With r²SCAN, we obtain for cubic RhBaCsH₆ in F4̄3m an atomic volume of 16.3 Å³ per atom.
With r²SCAN, we obtain for rhombohedral AlLiRb₂F₆ in R3̄m an atomic volume of 13.5 Å³ per atom.
Calculations on tetragonal TaSiC₂ in P4̄m2 with GGA-PBEsol yield an atomic volume of 12.2 Å³ per atom.
With r²SCANh, we obtain for monoclinic W₂LuRbO₈ in C2/c an atomic volume of 13.0 Å³ per atom.
With r²SCAN, we obtain for tetragonal Cu₂BaAs₂ in P4/nmm an atomic volume of 19.9 Å³ per atom.
Calculations on hexagonal Co₃UB₂ in P6/mmm with r²SCAN yield an atomic volume of 10.7 Å³ per atom. Experimentally, Co3UB2 (P6/mmm) has a volume of 10.89 Å³/atom (diffraction).
With r²SCAN, we obtain for orthorhombic SnInAg in Fmmm an atomic volume of 23.1 Å³ per atom.
With r²SCAN+rVV10, we obtain for AgBiTe2 in Fd-3m an atomic volume of 29.0 Å³ per atom. In the lab, AgBiTe2 (P-3m1) shows a volume of 29.89 Å³/atom (diffraction).
Calculations on orthorhombic LuSeF in Cmcm with GGA-PBE yield an atomic volume of 21.2 Å³ per atom.
With PET-MAD-S 1.6+D3(BJ) (machine-learned potential), we obtain for zinc-blende CdTe in F-43m (+1% biaxial strain in the (001) plane) an atomic volume of 34.7 Å³ per atom. When unstrained CdTe (F-43m) is measured, the volume is 34.01 Å³/atom (diffraction).
With PET-MAD-S 1.6 (machine-learned potential), we obtain for rhombohedral Al₂ScInN₄ in R3̄m an atomic volume of 10.1 Å³ per atom.
With r²SCAN, we obtain for rhombohedral Bi₂Tl₂TeSe₃ in R3m an atomic volume of 31.5 Å³ per atom.